Computed values

Formula, Space group, System, Theory, Calculated bandgap [eV], lab value
Rb3Tl3GeO8, No. 166, -, HSE06, 2.06, -
La2Ir2In intermetallic, No. 15, -, r²SCAN, 0.00, -
melilite-type Ca2ZnSi2O7, -, -, HSE06, 5.92, -
LiLa2AuO2Se2, No. 115, -, PBEsol+D3, 1.27, -
ordered YSc0.5In0.5N2, No. 123, -, mBJ, 0.82, -
Bi4(BO3)4(O2), No. 2, -, HSE06, 1.60, -
iron tungsten telluride (FeWTe2), No. 156, -, HSE06, 0.26, -
ordered CrS1.5Se0.5, No. 156, (0001)-plane biaxial strain: -0.5%, HSE06+D3(BJ), 0.74, -
PdSe2, R-3m, -, HSE06, 0.00, PdSe2 (Pbca): band gap 0.4 eV (thermal gap)
sodium neptunium hafnium sulfide (Na2Np2HfS6), No. 12, -, HSE06, 1.30, -
KCdCO3F, No. 187, -, LDA, 1.72, "optical gap 5.11 eV (powder, diffuse reflectance)"
Ti4CrMoFe2 intermetallic, No. 123, -, LAK, 0.00, -
γ-calcium sulphate, No. 180, -, HSE06, 7.60, -
Ba2InO3Br, No. 129, (001)-plane biaxial strain: -1%, evGW@r2SCAN, 3.70, -
ordered InSe0.75S0.25, No. 160, -, DD-r2SCANH, 1.58, -
hexagonal Sc3In, P63/mmc, -, HISS, 0.00, -